Calculated properties

r2SCAN with spin–orbit coupling predicts that mobile electrons in Rb$_2$Te$_5$ in No. 12 (remark: The undoped crystal's own electrons and holes change the coefficient by 10 μV/K or more up to 10¹⁸ per cm³ at 600 K and up to 10¹⁹ at 900 K, and the second set's often at heavier doping and lower temperature too. Those values hang on the gap, and on giving electrons and holes the same relaxation time. r2SCAN usually makes a gap too narrow. HSE06 gives these bands a gap of 0.76 eV) has a Seebeck coefficient at 900 K (doping 1e+18 per cm³) of -223 μV/K, a Seebeck coefficient at 900 K (doping 1e+19 per cm³) of -352 μV/K, a Seebeck coefficient at 900 K (doping 1e+20 per cm³) of -281 μV/K and a Seebeck coefficient at 900 K (doping 1e+21 per cm³) of -94 μV/K.
r2SCAN+U gives BaFe2Nb4O14 in P-1 a mean spins with what they induce (Fe) of 5 μB.
r2SCAN meta-GGA predicts that V$_5$Ga in No. 65 has an elastic constant (C11) of 249 GPa, an elastic constant (C12) of 77.4 GPa, an elastic constant (C13) of 122 GPa, an elastic constant (C22) of 225 GPa, an elastic constant (C23) of 106 GPa and an elastic constant (C33) of 233 GPa.
r2SCAN meta-GGA gives ScZrN$_2$ in No. 166 (spin-orbit: if heavy) a logarithmic mean energy of the phonons that couple of 39.3 meV, a London penetration depth without defects in r2SCAN, with any correction for spin-orbit coupling of 37 nm, a coherence length without defects in r2SCAN, with any correction for spin-orbit coupling of 186 nm, a spread of the superconducting gap over the Fermi surface in r2SCAN, with any correction for spin-orbit coupling of 36 % and a product of λ and the phonons' mean square energy in r2SCAN, with any correction for spin-orbit coupling of 1150 meV².
DFT (PBEsol) gives SnGeSe$_4$ in No. 112 an elastic constant C13 of 24.37 GPa, an elastic constant C33 of 35.37 GPa, an elastic constant C44 of 18.94 GPa, a Poisson's ratio (Hill average) of 0.317, a longitudinal speed of sound in a polycrystal of 2.598 km/s and a transverse speed of sound in a polycrystal of 1.344 km/s.
PET-MAD-S 1.6 (machine-learned potential) predicts that W$_3$VCN in No. 44 (-3% (010) biaxial strain) has an energy relative to the unstrained cell of 46.34 meV/atom and a mean in-plane stress, positive in tension of -22.63 GPa.
r2SCAN with spin–orbit coupling predicts that mobile holes (h⁺) in Ba$_3$(BO$_3$)P in No. 194 has a Seebeck coefficient at 900 K (doping 1e+18 per cm³) of 714 μV/K, a Seebeck coefficient at 900 K (doping 1e+19 per cm³) of 516 μV/K and a Seebeck coefficient at 900 K (doping 1e+20 per cm³) of 316 μV/K.
r2SCAN meta-GGA gives Sr2Ag6ZnGa in C2/m a nearest neighbours (Ag–Ga) of 2.61 Å, a nearest neighbours (Ag–Zn) of 2.61 Å and a nearest neighbours (Sr–Ag) of 3.30 Å.
r2SCAN+rVV10 gives AuCs3Te2 in No. 167 a mean on site force constant (Cs) of 23 N/m, a mean on site force constant (Au) of 94 N/m and a mean on site force constant (Te) of 74 N/m.
r2SCAN meta-GGA predicts that Er$_2$Co$_7$B$_3$ in No. 191 has a net moment without 4f moments of 5.68 μB per formula unit and a magnetisation without 4f moments of 0.49 T.
vdW-DF-cx gives Ba2Ag4Sn3As in P-4m2 (remark: doubtful: it includes the strain energy of another functional's geometry) an energy of formation of -0.4 eV/atom.
r2SCAN meta-GGA gives Sc$_3$MnNi$_8$ in No. 160 a nearest neighbours (Ni–Ni) of 2.39 Å, a nearest neighbours (Sc–Ni) of 2.72 Å and a nearest neighbours (Mn–Ni) of 2.76 Å.
r2SCAN meta-GGA predicts that NaCuZrSe$_3$ in No. 62 has a mean Bader basin volume (Na) of 9.9 Å³, a mean Bader basin volume (Cu) of 13.5 Å³, a mean Bader basin volume (Zr) of 13.4 Å³ and a mean Bader basin volume (Se) of 32.8 Å³.
r2SCAN meta-GGA predicts that cubic perovskite BaGeO$_3$ in No. 221 has a states at the Fermi level of 0.007 per eV per atom.
SevenNet-l3i5 (machine-learned potential) predicts that Ag2SnBi in P3m1 has a lowest optical phonon at the zone centre (negative if imaginary) of 18.35 cm⁻¹.
r2SCAN, harmonic predicts that LuHf2ZrN5 in Cmcm has a lowest optical phonon at Γ (negative if imaginary) by r2SCAN of 50 cm⁻¹, a highest phonon at Γ without the LO shift by r2SCAN of 759 cm⁻¹, a lowest phonon among the waves that double the cell (negative if imaginary) by r2SCAN of 32 cm⁻¹, a most imaginary phonon (negative, or 0 if there is none) by r2SCAN of 0 cm⁻¹, a top of the phonon spectrum by r2SCAN of 759 cm⁻¹ and a mean phonon frequency by r2SCAN of 350 cm⁻¹.
r2SCAN meta-GGA gives CaCu$_2$Ga$_5$ in No. 71 a shear modulus of 42.1 GPa, a Young's modulus of 107 GPa, a Poisson ratio of 0.27, a density of 6.29 g/cm³, a hydrostatic bulk modulus of 76.5 GPa and a universal anisotropy index of 0.19.
HSE06 hybrid DFT predicts that SrCaAuAl (110) in No. 38 (7.8 Å thick film) has a work function of 3.1 eV.
r2SCAN meta-GGA predicts that Ti$_{13}$Ge$_3$ in No. 25 has a magnetisation of 0.020 T and a spin polarisation at Fermi level of 3 %.
r2SCAN+rVV10 with HSE06 band edges gives a V$_{\mathrm{H}}$ center in C$_{15}$H$_{10}$Cl$_2$O in No. 2 (2i site at (0.39, 0.85, 0.26)) (remark: further charges may be stable) a zero phonon line (electron capture at charge +1) of 2.16 eV, a relaxation energy (electron capture at charge +1) of 0.29 eV, a mean phonon energy (electron capture at charge +1) of 85 meV, an emission peak if radiative (electron capture at charge +1) of 1.87 eV and an emission width at 300 K (electron capture at charge +1) of 0.38 eV.
r2SCAN meta-GGA predicts that RbPbGaF$_6$ in No. 149 has an energy above hull of 59 meV/atom, a cohesive energy of 4.11 eV/atom, a density of 4.57 g/cm³ and a formation energy with spin-orbit coupling of -2.772 eV/atom.
OFR2 predicts that ZrGeTe$_4$ in No. 36 has a calculated band gap of 0.4 eV. Experiment gives it an optical gap of 0.5 eV (roughly, an indirect gap, at room temperature, from a Tauc plot, on bulk flakes).
r2SCAN0 predicts that KTiO(AsO$_4$) in No. 33 has a volume of 14 Å³/atom. When it is measured, the volume is 14.57 Å³/atom (diffraction).
DFT (PBEsol) predicts that V2Ru2CoPt3 in Fmmm has an energy of formation of -0.3 eV/atom.